Simulation summary

With r²SCAN+rVV10, we obtain for CsRuBr6 (space group F-43m) a formation energy of -0.7 eV atom⁻¹.
With r²SCAN, we obtain for Zr<sub>2</sub>MnZn<sub>3</sub> (space group R-3m, No. 166) an absolute value of the nuclear quadrupole coupling constant of manganese of 14.1 MHz, a frequency of the uppermost Mn NQR line of 4.23 MHz, an EFG tensor eigenvalue V<sub>zz</sub> for Zn of 2.47 ×10²¹ V/m², an EFG asymmetry parameter η at the Zn site of 0.93, an absolute value of the nuclear quadrupole coupling constant of zinc of 7.29 MHz and a frequency of the uppermost Zn NQR line of 1.95 MHz.
With r²SCAN+rVV10 with HSE06 band edges, we obtain for C2/c ZnSiO3(100) on P63mc GaN(10-10) a valence band offset ΔE<sub>v</sub> (positive if lower in the substrate) of -1.67 eV and a conduction band offset ΔE<sub>c</sub> (positive if lower in the substrate) of 0.68 eV.
With r²SCAN, we obtain for LaPdSbO<sub>6</sub> (space group P312, No. 149) (at 600 K) a cutoff frequency for 50% of the phonon heat transport in 100 nm grains of 79 1/cm and a cutoff frequency for 90% of the phonon heat transport in 100 nm grains of 257 1/cm.
Calculations on Cd<sub>2</sub>ScBiO<sub>6</sub> (space group R3, No. 146) with r²SCAN yield a formation energy of -1.8 eV atom⁻¹.
With r²SCAN+U, we obtain for ZrVSi<sub>2</sub>O<sub>7</sub> (space group C2, No. 5) (at 300 K) a phonon thermal conductivity along the a axis of 7.4 W/mK, a lattice contribution to the b-axis thermal conductivity of 7.3 W/mK and a κ<sub>lat</sub> (c axis) of 7.7 W/mK.
With r²SCAN, we obtain for AgAu<sub>4</sub>Zn<sub>2</sub> (space group I4/mmm, No. 139) a DOS at the Fermi level of 0.30 per eV per atom.
With r²SCAN+U, we obtain for Na2RaFeV2O8 (space group C2/m) a magnetic moment of 0.3 μB per atom.
Calculations on HfPdAgAl (space group F-43m, No. 216) with r²SCAN yield a n(Hf 5d) per atom summed over filled states of 3.1, an occupied Hf 5d band center relative to the Fermi level of -2.72 eV, a n(Pd 4d) per atom summed over filled states of 9.2, an occupied Pd 4d band center relative to the Fermi level of -3.74 eV, a n(Ag 4d) per atom summed over filled states of 9.7 and an occupied Ag 4d band center relative to the Fermi level of -5.90 eV.
With r²SCAN, we obtain for Zr2GeSb (space group R-3m) a n(Zr 4d) per atom summed over filled states of 3.0, an occupied Zr 4d band center relative to the Fermi level of -2.62 eV, a n(Ge 4s) per atom summed over filled states of 1.4, an occupied Ge 4s band center relative to the Fermi level of -8.95 eV, a n(Ge 4p) per atom summed over filled states of 3.1 and an occupied Ge 4p band center relative to the Fermi level of -2.78 eV.
Calculations on Ca<sub>2</sub>AgAu<sub>4</sub>Ga<sub>3</sub> (space group P-4m2, No. 115) with r²SCAN yield a density of states at the Fermi energy including spin-orbit interaction of 0.40 per eV per atom.
Calculations on B<sub>17</sub>Co<sub>27</sub>Fe<sub>56</sub> glass with r²SCAN (remark: a learned potential made the glass; this method failed its lab check) yield a vibrational contribution to the thermal conductivity at 300 K of 0.90 W/mK.
Calculations on AgOCN (space group P21/m) with HSE yield a calculated minimum direct band gap of 4.60 eV and a calculated fundamental gap including spin–orbit effects of 4.43 eV.
Calculations on Al<sub>2</sub>CrS<sub>4</sub> (space group Imma, No. 74) with r²SCAN+SOC yield a magnetic anisotropy constant K of 0.38 MJ/m³ and a magnetocrystalline energy of 0.31 meV per magnetic atom.
With r²SCAN with HSE06 band edges, we obtain for Hf on Y's site in NaYRuH6 (space group F-43m) an E(0/+) - E<sub>VBM</sub> of 3.88 eV and an E<sub>CBM</sub> - E(0/+) of 0.06 eV.
Calculations on a neutral Cl-on-Br antisite in Cs2RuCl2Br4 (space group I4/mmm) (36-atom cell, from the pure elements) with GGA-PBEsol yield an energy of formation of -0.3 eV.
With r²SCAN+U+rVV10, we obtain for NiFeCl<sub>6</sub> (space group C2/m, No. 12) a cell volume per atom of 23 A^3/atom.
With r²SCAN, we obtain for a (110)-oriented Ru<sub>2</sub>MnAl surface (space group Fm-3m, No. 225) (Ru<sub>2</sub>MnAl termination above Ru<sub>2</sub>MnAl) a magnetization integrated within the sphere around each topmost Mn atom of 3.62 μ_B.
With MACE-MPA-0+D3(BJ) (machine-learned potential), we obtain for In7GaAl2P8Sb2 (space group Pm) a formation energy of -0.2 eV atom⁻¹.
With r²SCAN+rVV10, we obtain for AuI (space group P4<sub>2</sub>/ncm, No. 138) a magnetic moment of 0.0 μB per atom.
With r²SCAN+U, we obtain for MnZr<sub>2</sub>O<sub>6</sub> (space group C2/m, No. 12) a largest atom-resolved magnetic moment of 2.74 μ_B, a saturation magnetisation μ_0M_s of 0.36 T and an energy of the lowest non-ferromagnetic order relative to the ferromagnetic state of 1 meV per magnetic atom.
Calculations on pirquitasite (Ag<sub>2</sub>ZnSnS<sub>4</sub>) (space group I-4, No. 82) with r²SCAN yield a crystal density of 4.77 g cm⁻³, a ΔE vs. competing phases of -12 meV/atom and an E<sub>coh</sub> of 3.28 eV atom⁻¹. Experiment gives it a density of 4.822 g/cm³ (pirquitasite, calculated from X-ray cell, X-ray diffraction).
With r²SCAN, we obtain for EuNiGe3 (space group I4mm) a G of 47.5 GPa, a modulus of elasticity in tension of 121 GPa, a Poisson's ratio σ of 0.28, a crystal density of 7.75 g cm⁻³, an incompressibility K of 90.3 GPa and a universal anisotropic index of 0.03. Experiment gives it a bulk modulus of 79 GPa (high-pressure XRD).
With HSE, we obtain for a (10-10)-oriented MgFe<sub>2</sub> surface (space group P6<sub>3</sub>/mmc, No. 194) (12.4 Å film) (remark: doubtful: the cells may be in different spin or electronic states, so their differences needn't come from the stated change) a magnetic moment of 1.9 μB per atom.
Calculations on a sheet of Ni3GeTe2 (two layers, turned 180°, Te over Te) with HSE06+D3(BJ) yield a density of states within about 0.2 eV of the Fermi energy of 0.365 states/eV per atom.
Calculations on SnSiTe<sub>3</sub> (space group P-31m, No. 162) with r²SCAN+rVV10 yield a G of 12.2 GPa, a modulus of elasticity in tension of 31.6 GPa, a Poisson's ratio σ of 0.30, a crystal density of 5.59 g cm⁻³, an incompressibility K of 23.6 GPa and a universal anisotropic index of 2.0.
With r²SCAN+rVV10, we obtain for In<sub>6</sub>Se<sub>7</sub> (space group P2<sub>1</sub>/m, No. 11) a crystal density of 6.16 g cm⁻³, a ΔE vs. competing phases of 16 meV/atom and an E<sub>coh</sub> of 3.32 eV atom⁻¹.
Calculations on Mg<sub>6</sub>In<sub>2</sub>Ga (space group C2/m, No. 12) with r²SCAN yield a DOS at the Fermi level of 0.39 per eV per atom.
Calculations on CaGeN<sub>2</sub> (110) [I-42d]/C (110) [Fd-3m] with r²SCAN+rVV10 with HSE06 band edges yield a valence band offset ΔE<sub>v</sub> (positive if lower in the substrate) of 0.34 eV and a conduction band offset ΔE<sub>c</sub> (positive if lower in the substrate) of -0.96 eV.
With r²SCAN, for the best-conducting or the mean polarisation, we obtain for NH<sub>4</sub>Ga<sub>4</sub>F<sub>12</sub> (space group I-43m, No. 217) a ħω at interband Im ε = 1 (best-conducting or mean polarization) of 9.65 eV and an energy ħω_pl of the lowest plasma resonance (highest-conductivity or mean polarisation) of 2.06 eV.
Calculations on MgTiRh<sub>4</sub>Zn<sub>2</sub> (space group I-4m2, No. 119) with r²SCAN+SOC yield a calculated band gap of 0.0 eV.
Calculations on BaIn<sub>2</sub>Sb (space group P4mm, No. 99) with r²SCAN+rVV10 yield a cell volume per atom of 33 A^3/atom.